| crystal | space group | system | method | remark | result | expt. |
|---|---|---|---|---|---|---|
| BaVS3 | Cmc21 | - | r²SCAN+rVV10 | - | density 4.22 g/cm³; energy above competing phases 3 meV/atom; cohesive energy 4.96 eV/atom | BaVS3 (hexagonal, P63/mmc): density = 4.28 g/cm³ (X-ray diffraction) |
| MgGa | I4_1/a | - | DFT-PBE | - | density 3.96 g/cm³; energy above competing phases -22 meV/atom; cohesive energy 2.21 eV/atom; states at Fermi level 0.36 per eV per atom | - |
| Be2MnO3 | Pbca | - | r²SCAN+U+rVV10 | the magnetic order is undecided | largest atomic moment 4.10 μB; magnetisation 0.00 T; lead of parallel spins over the best other order -8.3 meV per magnetic atom | - |
| Cr5Te8 | P2/m | - | DFT-r2SCAN | - | formation energy -0.39 eV/atom | - |
| Ru2CoPdSi8 | R3m | P = 9 GPa | DFT-PBEsol | - | density of states within about 0.4 eV of the Fermi level 0.336 states/eV per atom | - |
| SnCSi2O8 | C2 | -2.25% isotropic strain within the (001) plane | SCAN | - | calculated smallest direct gap 3.428 eV | - |
| germanium (dopant: gallium, concentration: 10^20.16 atoms/cm³, growth temperature: 900 °C) | - | - | r²SCAN | - | log10 of the holes per cm³ 20.16; acceptor level 0.00847 eV | - |
| FeOsTe4 | P2/m | - | DFT-r2SCAN | - | density 9.39 g/cm³; energy above competing phases 23 meV/atom; cohesive energy 3.74 eV/atom | - |
| Cd3Sb2S4Br4 | C2/m | - | r²SCAN+D4 | - | density-of-states mass of the electrons 0.96 mₑ; electrons' least distance to the next band, among the states near their edge 0.53 eV; electron mass in the lightest direction 0.24 mₑ; electron mass in the heaviest direction 7.52 mₑ; electrons' distance to the next band at their edge 0.78 eV; density-of-states mass of the holes 5.60 mₑ | - |
| BaCu4As2 | R-3m | - | DFT-r2SCAN | - | share of sunlight that a flat surface absorbs 57 %; plasmonic quality −ε1/ε2 at 800 nm 0.00; reflectance at 800 nm 45 %; transmittance of daylight through a film 10 nm thick 28 %; contrast of the reflectance between polarisations at 800 nm 5 points; ratio of the second-greatest to the greatest of the three principal plasma energies 1 | - |
| Na2O | Fm-3m | - | DFT-PBE | - | bulk modulus 45 GPa | bulk modulus = 55.6 GPa (synchrotron powder X-ray diffraction in a diamond anvil cell) |
| CdHg2SeTe2 | P3m1 | +5.4% shear strain between [1-100] and [11-20] | DFT-r2SCAN | - | energy relative to the unstrained cell 4.491 meV/atom; shear stress 0.845 GPa | - |
| rutile GeO2 | - | - | DFT-PBE | - | lowest optical phonon at the zone centre (negative if imaginary) 183.2 cm⁻¹ | - |
| KFeTe2 | I-4m2 | - | DFT-HSE06 | - | calculated band gap 0.93 eV | - |
| CdTe | - | P = 1 GPa | DFT-PBEsol | - | elastic constant C44 19.38 GPa; Poisson's ratio (Hill average) 0.365; longitudinal speed of sound in a polycrystal 3.285 km/s; transverse speed of sound in a polycrystal 1.513 km/s; elastic Debye temperature 157.6 K | CdTe (F-43m) at ambient pressure: C44 = 20.18 GPa (single crystal, 300 K), Debye temperature = 161 K (calorimetric, low-temperature heat capacity); CdTe (zincblende, F-43m) at ambient pressure: Poisson's ratio = 0.41, longitudinal speed of sound = 3.35 km/s, transverse speed of sound = 1.7 km/s (300 K) |
| Th3Ir3Pd2 | Cmcm | - | DFT-r2SCAN | - | density 14.67 g/cm³; energy above competing phases -2 meV/atom; cohesive energy 6.91 eV/atom; states at Fermi level 0.40 per eV per atom | - |
| NaZn2Bi2 | I4/mmm | - | r²SCAN+rVV10 | - | least plasma energy over polarisations 1.48 eV; share of sunlight that a flat surface absorbs 48 %; plasmonic quality −ε1/ε2 at 1550 nm 3.14; reflectance at 1550 nm 75 %; contrast of the reflectance between polarisations at 1550 nm 57 points | - |
| HfZrSe2Te2 | P2/m | sheet, 2 layers | PBE+D3(BJ) | - | cleavage energy 0.50 J/m2 | - |
| ScSeI | Pmmn | - | vdW-DF-cx | - | magnetic moment 0.00 μB/atom | - |
| YPb2 | Cmcm | - | DFT-r2SCAN | - | density 9.77 g/cm³; energy above competing phases -11 meV/atom; cohesive energy 3.76 eV/atom; states at Fermi level 0.452 per eV per atom | - |
| CaNi4Sn2 | I4/mcm | - | PBEsol+DMFT at 600 K with a fixed double counting | - | magnetic ions' share of the states at the poorer edge of the gap by DMFT, taken as 0 if there is no gap or a wide band sets it 0.0 % | - |
| ZrNi2Pt | Cmcm | - | DFT-r2SCAN | - | density 11.93 g/cm³; energy above competing phases -28 meV/atom; cohesive energy 5.88 eV/atom; states at Fermi level 0.27 per eV per atom | - |
| RaOs2O6 | P63/mcm | - | DFT-r2SCAN | the magnetic order is undecided | largest atomic moment 1.16 μB; magnetisation 0.00 T | - |
| YAuO2 | P6_3/mmc | - | DFT-PBEsol | - | density 8.148 g/cm³; mean distance to the nearest neighbour 2.075 Å; lattice constant a 3.533 Å; lattice constant c 11.98 Å; mean distance from the Y site to its 6 nearest neighbours 2.265 Å | - |
| wurtzite MgS | P63mc | - | GLLB-SC | - | calculated band gap 6.30 eV | - |
| 3C-SiC | F-43m | -3.6% biaxial strain in the (001) plane, other dimensions held | revTPSS | - | hole mass (harmonic mean over directions) 0.536 m_e; energy relative to the unstrained cell 47.76 meV/atom; mean in-plane stress, positive in tension -21.98 GPa | unstrained SiC (3C, F-43m): hole mass = 0.45 m_e |
| Pb2ZrSnO6 | P4mm | - | DFT-PBEsol | - | hole mass (harmonic mean over directions) 0.666 m_e | - |
| Mg2ZrI6 | P2_1/m | - | r²SCAN+rVV10 | - | formation energy -1.15 eV/atom | - |
| ZnCr2O2Cl4 | P21/c | - | r²SCAN+rVV10 | - | formation energy -1.82 eV/atom | - |
| NpOsPt | Cm | - | DFT-PBE | - | density 18.71 g/cm³; energy above competing phases 60 meV/atom; cohesive energy 6.63 eV/atom; states at Fermi level 2.32 per eV per atom | - |
| La3PbH | Pm-3m | - | DFT-PBEsol | - | logarithmic mean energy of the phonons that couple 8.4 meV; London penetration depth without defects 83 nm; coherence length without defects 12 nm; spread of the superconducting gap over the Fermi surface 57 %; product of λ and the phonons' mean square energy 1137 meV² | - |
| Ge3P2 | C2/m | temperature: 300 | Boltzmann equation in PET-MAD, on a structure that the potential relaxed and DFT didn't | - | mean lattice thermal conductivity at 300 K by the Boltzmann equation in a learned potential 15.28 W/(m K); lattice thermal conductivity in its best direction at 300 K by the Boltzmann equation in a learned potential 28.78 W/(m K); lattice thermal conductivity in its worst direction at 300 K by the Boltzmann equation in a learned potential 2.24 W/(m K); ratio of the best direction's lattice thermal conductivity to the worst's at 300 K by the Boltzmann equation in a learned potential 12.84; mean lattice thermal conductivity with one isotope of each element at 300 K by the Boltzmann equation in a learned potential 17.05 W/(m K); mean width of the phonons, as a share of their frequency, at 300 K by the Boltzmann equation in a learned potential 0.4 % | - |